## rock-salt AgCl [Fm-3m]
DFT-PBE results
static permittivity: 15
observed: static permittivity = 12.3 (rock salt (B1), at 1 MHz)

## TiGeO4 [I41md]
r2SCAN, for one domain at 0 K results
size of the longitudinal piezoelectric coefficient d along c: 0.9 pC/N

## manganese fluoride Mn2F5 [P-1]
r2SCAN+U results
largest atomic moment: 4.11 μB
magnetisation: 0.00 T
lead of parallel spins over the best other order: -6 meV per magnetic atom

## corundum-type indium(III) oxide [R-3c]
DFT-PBE results
remark: doubtful
static permittivity: 14

## Heusler LuCo2Sn
DFT-r2SCAN results
energy of formation: -0.3 eV per atom

## PdAuSn intermetallic [I4/mmm]
DFT-PBE results
density of states within about 0.2 eV of the Fermi level: 0.465 states/eV per atom
shear modulus (Hill average): 23.63 GPa
Young's modulus (Hill average): 65.92 GPa
elastic constant C11: 124.6 GPa
elastic constant C12: 84.46 GPa
elastic constant C13: 89.14 GPa

## mercury platinum sulfide HgPt4S5 [C2/c]
r2SCAN+rVV10 results
volume: 19 Å³ per atom

## RbSc(CO3)2 [R-3m]
DFT-HSE06 results
bulk modulus in HSE06: 47 GPa
shear modulus in HSE06: 27 GPa
Young's modulus in HSE06: 67 GPa

## niobium nickel silicide NbNiSi4 [F222], under 4 GPa
DFT-PBE results
volume: 14 Å³ per atom

## CaMgSn2O6 [R3]
DFT-r2SCAN results
calculated band gap: 3.5 eV

## silver yttrium telluride AgYTe2 [P3m1]
r2SCAN+rVV10 results
density: 5.99 g/cm³
energy above competing phases: 31 meV/atom
cohesive energy: 4.18 eV/atom
observed: density = 6.6 g/cm³ (trigonal, CuScS2 type, X-ray)

## L12 Pt3Ag [Pm-3m]
DFT-r2SCAN results
lowest optical phonon at the zone centre (negative if imaginary): 120.0 cm⁻¹
electron-phonon coupling constant λ: 0.407
electrons' mean free path at 300 K: 11.32 nm

## rutile-type silica, ε_[110] = -3.6%, uniaxial
non-SCC DFTB (tight binding) results
volume: 7 Å³ per atom
observed: unstrained SiO2 (P42/mnm): volume = 7.75 Å³/atom (diffraction)

## thallium manganese selenide Tl2Mn3Se4 [Ibam]
DFT-r2SCAN results
net moment: 0.0 μB per atom

## BOF (boron oxyfluoride) [Pmn21]
DFT-r2SCAN results
density: 2.80 g/cm³
energy above competing phases: 37 meV/atom
cohesive energy: 6.03 eV/atom

## barium palladium phosphide BaPd2P4 [I4/mmm]
DFT-r2SCAN results
density: 5.64 g/cm³
energy above competing phases: 19 meV/atom
cohesive energy: 4.16 eV/atom
states at Fermi level: 0.24 per eV per atom

## BAlP2 [P3m1]
RPBE results
lowest optical phonon at the zone centre (negative if imaginary): 132.7 cm⁻¹

## TiNb3C4 [Pm-3m]
DFT-r2SCAN results
density of states within about 0.4 eV of the Fermi level: 0.317 states/eV per atom

## magnesium zirconium nitride MgZrN2 [R-3m]
DFT-HSE06 results
calculated least direct gap: 3.18 eV

## LaAcSeS2 [Pnma]
r2SCAN+D4 results
net moment: 0.0 μB per atom

## CTi3O8 [P3m1]
DFT-PBE results
energy of formation: -2.5 eV per atom

## In2SnGeSe2 [R3m]
r2SCAN+rVV10 results
density: 5.45 g/cm³
cohesive energy: 3.45 eV/atom

## WMo2Se6 [P3m1]
r2SCAN+D4 results
density: 7.53 g/cm³
energy above competing phases: 1 meV/atom

## actinium cobalt chromium oxide Ac2CoCrO6 [R-3], transition: Curie
r2SCAN linear response, mean field results
mean-field Curie temperature by linear response: 174 K